Simulation summary

We ran MACE-MPA-0 (machine-learned potential) on KCd2InSe2S2 (Fmm2, no. 42) and found that its volume is 30.1 Å³ per atom.
When Fe2Rh5Si (iron rhodium silicide) (Pbam, no. 55) is calculated with DFT (r2SCAN), the formation energy is -0.41 eV per atom.
When margarite (CaAl4Si2O10(OH)2) is calculated with DFT (r2SCAN), the electron density of states mass is 0.44 m_e, the effective density of conduction states at 300 K is 7.4e+18 per cm³, the distance to the next conduction band is 0.34 eV, the hole mass is 17 m_e, the hole density of states mass is 15 m_e and the effective density of valence states at 300 K is 1.5e+21 per cm³.
When BaSbO3 (C2/m) (+0.75% uniaxial strain along [001]) is calculated with DFT (PBEsol), the volume is 15.1 Å³ per atom.
When MgCdPd3Si (magnesium cadmium palladium silicide) (R3m, no. 160) is calculated with DFT (LDA), the density of states within about 0.2 eV of the Fermi level is 0.215 states/eV per atom.
We ran EAM (force field) on Ti5AlPb2 intermetallic (I4/mcm, no. 140) (remark: doubtful: it relaxed to a cell whose proportions differ from the given one's by over 8%) and found that its volume is 22.3 Å³ per atom.
We ran DFT (r2SCAN) on Mg3TaRh4 intermetallic (Pmmm, no. 47) and found that its volume is 15.1 Å³ per atom.
When Au2IrWSe6 (C2/m) is calculated with r2SCAN+rVV10, the magnetic moment is 0.00 μB per atom.
Experimentally, ZnGeN2 (Pna21) has a = 6.45, b = 5.462, c = 5.193 Å (ordered orthorhombic, wurtzite-derived, powder X-ray diffraction, on the paper's own axes). We ran RPBE on orthorhombic zinc germanium dinitride (Pna2_1, no. 33) and found that its lattice constant a is 5.554 Å, its lattice constant b is 6.552 Å and its lattice constant c is 5.289 Å.
When CsIn(SO4)2 (P-3, no. 147) is calculated with DFT (r2SCAN), the field gradient Vzz (Cs) is 5.97 ×10²¹ V/m², the field gradient's asymmetry (Cs) is 0.00, the quadrupole coupling size (Cs) is 0.495 MHz, the highest NQR line (Cs) is 0.106 MHz, the field gradient Vzz (In) is -1.41 ×10²¹ V/m² and the field gradient's asymmetry (In) is 0.00.
When vanadium(II) oxide (Cmcm, no. 63) is calculated with r2SCAN+U, the calculated band gap is 2.44 eV.
We ran hybrid DFT (HSE06) on C7H10CoN2O11 (P-1, no. 2) and found that its calculated least direct gap is 2.48 eV.
We ran DFT (r2SCAN) on paraelectric strontium bismuth tantalum oxide (I4/mmm, no. 139) and found that its formation energy is -2.58 eV per atom.
We ran r2SCAN+rVV10 on LiSrSb (lithium strontium antimonide) (Pnma, no. 62) and found that its bulk modulus is 37 GPa.
When VSiAs (P4/nmm) is calculated with DFT (r2SCAN), the resistivity times mean free path along worst axis is 65.6 ×10⁻¹⁶ Ω m².
When a Se-on-Te substitution (5-fold site) in β-tellurium(I) iodide (site fraction 1/12) is calculated with DFT (LDA) (remark: doubtful: it includes the strain energy of another functional's geometry), the substitution energy is 0.15 eV.